Computed values

NbPdCu₃S₄ (P4̄3m) / PBE / net moment 0.00 μB/atom
NaN3 (R-3m) / r2SCAN+rVV10 / theoretical least direct gap 4.86 eV
Ga₂SeS (P3̄m1), 2D form, number of layers: 1 / PBE+D3(BJ) / cleavage energy 0.29 J/m2
SnGe (F-43m) / PET-OMAD-S (machine-learned potential) / shear modulus (Hill average) 24.99 GPa / Young's modulus (Hill average) 64.09 GPa / elastic constant C11 71.87 GPa / elastic constant C12 37.76 GPa / elastic constant C44 32.28 GPa / Poisson's ratio (Hill average) 0.283
α-B₆O, under biaxial strain of -2% in the (0001) plane / LAK / mean electron mass 0.32 m_e
MoNbNaO₆ (R3) / r2SCAN with independent particles and HSE06's gap, at long wavelengths / long-wave birefringence by independent particles 0.178 / long-wave refractive index by independent particles 2.24
fcc Pd, under biaxial strain of +2.25% in the (001) plane / PET-MAD-S 1.6 (machine-learned potential) / volume 15.0 Å³/atom; vs experiment: unstrained Pd (Fm-3m): volume 14.75 Å³/atom (diffraction)
WK₂F₇ (C222₁) / r2SCAN+U / energy of formation -2.98 eV/atom
ZrTlN₂ (P6₃/mmc) / r2SCAN / energy of formation -0.52 eV/atom
Cu₃DyS₃ (R3̄) / r2SCAN / energy of formation -1.02 eV/atom
NaYO₄ (Fddd) / an optimally tuned hybrid (PBE-based, with a spin-orbit correction) / theoretical excess of the least direct gap over the band gap, by the optimally tuned hybrid 0.00 eV
Th3Pa2SiBi3 (P63/mcm) / r2SCAN+rVV10 / volume 27.9 Å³/atom
Sc3Se8 (R-3) / r2SCAN / density 4.60 g/cm³ / energy above competing phases 175 meV/atom / cohesive energy 4.11 eV/atom
Cd-doped Ga₁₇In₁₉N₃₆ layer with a thickness of 10 nm / HSE06 multiphonon and radiative capture coefficients in Shockley-Read-Hall statistics / log10 of the SRH lifetime -4.58 s
PdMgF₆ (P1̄) / r2SCAN+rVV10 / energy above competing phases 49 meV/atom
rock-salt YS / PBEsol / density of states within about 0.2 eV of the Fermi level 0.438 states/eV per atom / mean Fermi velocity 9.013 10⁵ m/s / shear modulus (Hill average) 49.74 GPa / Young's modulus (Hill average) 128.7 GPa / elastic constant C11 262.9 GPa / elastic constant C12 24.92 GPa; vs experiment: shear modulus 48.88 GPa (single crystal, isotropic average of ultrasonic single-crystal elastic constants), Young's modulus 125.5 GPa (single crystal, isotropic average of ultrasonic single-crystal elastic constants), C11 250 GPa, C12 20 GPa
TiB₂ (P6/mmm), using the ZrB₂ cell parameters / PBEsol+SOC / density of states within about 0.2 eV of the Fermi level 0.157 states/eV per atom / mean Fermi velocity 4.187 10⁵ m/s
Be₄Sc₉Si₈Te₃ (P6̄2m) / r2SCAN / bulk modulus 96 GPa
Ca₄SO₃ (Pm3̄m) / PBEsol / static permittivity 104.3
Na2TiO3 (Cmc21) / HSE06 / theoretical least direct gap 5.92 eV
NiRbO₂ (I4̄2d) / r2SCAN / energy of formation -1.25 eV/atom
SnSe (Pmn21) / HSE06 / theoretical least direct gap 1.17 eV; vs experiment: SnSe (orthorhombic layered, Pnma): smallest direct gap 1.06 eV (single crystal, 300 K, spectroscopic ellipsometry)
AlCuRu₂ (Pmm2) / PBEsol / bulk modulus 228 GPa
V₂Hf₄O₁₁ (C2/m) / PBE / volume 13.3 Å³/atom